amorphous Ge38As28Se34 by r²SCAN with HSE06's shift (remark: a learned potential made the glass) -> refractive index at 1550 nm 3.793
Al6Si5 (space group R-3c, no. 167) by hybrid DFT (HSE06) -> formation energy 0.11 eV per atom
scheelite-type strontium molybdate(VI) by Boltzmann equation in r²SCAN -> share of the lattice thermal conductivity that is tunnelling between modes at 300 K by the Boltzmann equation in r2SCAN 7.48 %, ratio of the best direction's lattice thermal conductivity to the worst's at 300 K by the Boltzmann equation in r2SCAN 1.17, lattice thermal conductivity in its worst direction at 300 K by the Boltzmann equation in r2SCAN 3.31 W/(m K), mean width of the phonons, as a share of their frequency, at 300 K by the Boltzmann equation in r2SCAN 2.13 %, mean lattice thermal conductivity at 300 K by the Boltzmann equation in r2SCAN 3.69 W/(m K), mean lattice thermal conductivity in r2SCAN at 300 K in grains of 50 nm 2.6 W/(m K) [observed: thermal conductivity 4.16 W/(m K) (along c, 295 K, quoted from Flournoy and Brixner 1965)]
MnAlF5 (space group Immm, no. 71) by r²SCAN+U -> gap slope with pressure -16.7 meV/GPa, theoretical gap slope with log volume 1.73 eV, theoretical least direct gap slope with log volume 1.67 eV, log moment slope with log volume 0.04, hydrostatic bulk modulus 103 GPa
Tl2YBiS4 (space group P2/m, no. 10) by hybrid DFT (HSE06) -> theoretical band gap 1.31 eV
Cu7Te4 (space group P-3m1) by DFT (r2SCAN) -> plasma frequency 2.45 eV, rms Fermi velocity 4.03 ×10⁵ m/s, resistivity times mean free path 34.4 ×10⁻¹⁶ Ω m², lowest plasma frequency 1.28 eV, highest plasma frequency 2.86 eV, resistivity times mean free path along best axis 25.7 ×10⁻¹⁶ Ω m²
BaCa3Rh (space group Imm2) by DFT (r2SCAN) -> field gradient Vzz (Ba) 6.78 ×10²¹ V/m², field gradient's asymmetry (Ba) 0.40, quadrupole coupling size (Ba) 38.7 MHz, highest NQR line (Ba) 19.9 MHz
SrSc(PO4)2 (space group C2/m) by DFT (r2SCAN) -> electrons per atom (filled shells, Sc 3d) 1.1, band centre from the Fermi level (filled shells, Sc 3d) -3.33 eV, electrons per atom (filled shells, P 3p) 1.0, band centre from the Fermi level (filled shells, P 3p) -4.71 eV, electrons per atom (filled shells, O 2p) 5.0, band centre from the Fermi level (filled shells, O 2p) -2.51 eV
NbRh3Cd2 (space group P4/mmm) by hybrid DFT (HSE06) -> lowest optical phonon at the zone centre (negative if imaginary) 88.53 cm⁻¹
YNiIrGe2 (space group P4/nmm, no. 129) by DFT (r2SCAN) -> shear modulus 76.3 GPa, Young's modulus 197 GPa, Poisson ratio 0.29, density 9.76 g/cm³, hydrostatic bulk modulus 154 GPa, universal anisotropy index 0.04
YAl3N4 (space group Cm, no. 8), magnesium dopant on an aluminum site, position 2a, x/a = 0.75, y/b = 0, z/c = 0.41 by r²SCAN with HSE06 band edges (remark: further charges may be stable) -> transition level above valence band (+1/-1) 0.91 eV, transition level below conduction band (+1/-1) 2.80 eV
TlHgBrF2 (space group P21/m, no. 11) by r²SCAN + SOC -> r2SCAN gap with the coupling 1.91 eV
cadmoselite (cadmium(II) selenide) by r²SCAN+rVV10 -> thermal pressure at 300 K (a) 0.52 MPa/K, thermal pressure at 300 K (b) 0.52 MPa/K, thermal pressure at 300 K (c) 0.49 MPa/K
SrPd4SbAs2 (space group P4/mmm, no. 123) by DFT (r2SCAN) -> states at the Fermi level per eV per atom of its element (Sr 4d) 0.28, states at the Fermi level per eV per atom of its element (Pd 4d) 0.33, states at the Fermi level per eV per atom of its element (Sb 5s) 0.049, states at the Fermi level per eV per atom of its element (Sb 5p) 0.57, states at the Fermi level per eV per atom of its element (As 4s) 0.055, states at the Fermi level per eV per atom of its element (As 4p) 0.35
SiH2Cl6 (space group C2/c, no. 15) by r²SCAN+rVV10 -> mean electron effective mass 0.80 electron masses
Sr2C12HF (space group P-6m2, no. 187) by DFT (r2SCAN) -> density 3.29 g/cm³
CoAuP (space group P4/nmm, no. 129) by hybrid DFT (HSE06) -> lowest optical phonon at the zone centre (negative if imaginary) 50.73 cm⁻¹
Y3Ru2In (space group P4/mmm), +2% biaxial strain in the (110) plane, other dimensions held by WC -> theoretical band gap 0.00 eV
CaAlBiO (space group P63mc, no. 186) by DFT (r2SCAN) -> lowest optical phonon at the zone centre (negative if imaginary) 44.43 cm⁻¹, mean lattice thermal conductivity at 300 K 2.696 W/(m K), lattice thermal conductivity across the c axis at 300 K 2.605 W/(m K), lattice thermal conductivity along the c axis at 300 K 2.876 W/(m K), mean lattice thermal conductivity at 300 K with a single isotope of each element 2.699 W/(m K)
trimanganese tetroxide (Mn3O4) (space group I41/amd, no. 141), at T = 600 K by r²SCAN+U -> lattice thermal conductivity within one 100 nm grain (a) 6.1 W/(m K), lattice thermal conductivity within one 100 nm grain (b) 6.1 W/(m K), lattice thermal conductivity within one 100 nm grain (c) 2.9 W/(m K)
calcium scandium oxide (CaSc2O4) (space group Cmcm, no. 63), scandium vacancy by r²SCAN with HSE06 band edges (remark: further charges may be stable) -> unpaired electrons (charge +1) 0.00, unpaired electrons (charge -2) 1, unpaired electrons (charge -3) 0.00
LiLuCu2F8 (space group I422, no. 97) by hybrid DFT (HSE06) -> sizes of the largest moments within atomic spheres (Cu) 0.82 μB
φ-AgIn2, uniaxial strain ε = +0.75% along [001] by r²SCAN+SOC -> density of states within about 0.2 eV of the Fermi level 0.376 states/eV per atom
Na2U2HfSe6 (space group C2/m, no. 12) by hybrid DFT (HSE06) -> theoretical least direct gap 0.59 eV
RuSbTe (space group P21, no. 4) by DFT (r2SCAN) -> bulk modulus 116 GPa
BiOI/SnSb2Te4 vdW heterojunction by HSE06 with r²SCAN's spin-orbit shift -> theoretical lower sheet's gap 0.585 eV, theoretical upper sheet's gap 2.01 eV
β-YDS, at T = 300 K by DFT (r2SCAN) -> median free path (heat carriers) 39 nm, median speed (heat carriers) 3.6 km/s, median lifetime (heat carriers) 9.3 ps
chromium gallium carbide MAX phase, nickel dopant on a gallium site, 1/8 substitution by DFT (PBEsol) -> density of states within about 0.4 eV of the Fermi level 0.899 states/eV per atom
TmFe4Al8 (space group I4/mmm, no. 139) by DFT (r2SCAN) (remark: 4f moments left out) -> log moment slope with log volume 1.56, hydrostatic bulk modulus 120 GPa
AgAu6Sb (space group Fmmm, no. 69) by hybrid DFT (HSE06) -> theoretical band gap with spin-orbit coupling 0.00 eV
HfWCr (space group Imma) by DFT (r2SCAN) -> mean Bader basin volume (Hf) 14.3 Å³, mean Bader basin volume (W) 21.3 Å³, mean Bader basin volume (Cr) 14.1 Å³
ordered Mg0.75Hg0.25Br2 (space group R-3m, no. 166) by r²SCAN+rVV10 -> formation energy -1.40 eV per atom